Calculations on Al20V2Y (Fd-3m) with r2SCAN yield a plasma frequency of 2.68 eV, an RMS Fermi velocity of 3.77 ×10⁵ m/s and a product of resistivity and mean free path of 28.8 ×10⁻¹⁶ Ω m². Calculations on DyAuSn (P63mc) with r2SCAN yield a L* value of 80, a CIE 1976 a* coordinate of -1, a color parameter b* of 0.00 and a CIELAB chroma C* of 1. With r2SCAN, we obtain for GaIr4Sc3 (Pmmm) a ρλ product along the least favorable axis of 128 ×10⁻¹⁶ Ω m². With r2SCAN, we obtain for the (100) surface of Ag5PtLa6 (Cmmm) (terminated by Ag5PtLa6 over Ag5PtLa6) an E_vac − E_F of 2.98 eV. With r²SCAN+rVV10, we obtain for I4/mmm Sr4P2O (101)/R-3m Ca2PI (0001) a work of separation per unit area of 0.24 J/m², a minimum distance across the interface d_min of 3.45 angstrom and a potential step due to the interface dipole of -0.56 eV. Calculations on WSc2O6 (P42/mnm) (T = 600 K) with r2SCAN yield an upper cut-off frequency enclosing 50% of the integrated spectral thermal conductivity κ(ω) of 77 1/cm and an upper cut-off frequency enclosing 90% of the integrated spectral thermal conductivity κ(ω) of 244 1/cm. With MACE-MPA-0 (machine-learned potential), we obtain for SrNiS3 (P63/mmc) a max. Γ phonon freq. (computed cell) of 327.4 1/cm. With HSE06, we obtain for FeCsP2S7 (C2) a theoretical energy band gap of 2.17 eV. With r²SCAN+rVV10, we obtain for ScY2Ca3Te6 (C2/m) a ρλ product along the least favorable axis of 33.9 ×10⁻¹⁶ Ω m². Calculations on Be2MgS3 (Cc) with r2SCAN yield a largest thickness-shear coupling k² of 0.3 %, a thin-film piezo coefficient e31f (max.) of 0.14 C m⁻² and a maximum piezoelectric energy-harvesting figure of merit (FOM) of 0.3 GPa. Calculations on CrMgP2O7 (C2) with HSE06 yield a high-frequency relative permittivity of 2.81, a refr. index of 1.68, a double refraction of 0.015, a sub-bandgap reflectance of 0.064 and a high-frequency polarizability α_∞ of 10.9 Å³ per formula unit. Calculations on Sr2BN2F (Pnma) with an estimate of Ce³⁺'s light (r²SCAN+U ΔSCF and a learned potential's force constants) yield an estimated ΔE_Stokes(Ce³⁺) of 0.51 eV and an estimated FWHM of each of the two Ce³⁺ emission bands at 300 K of 290 meV.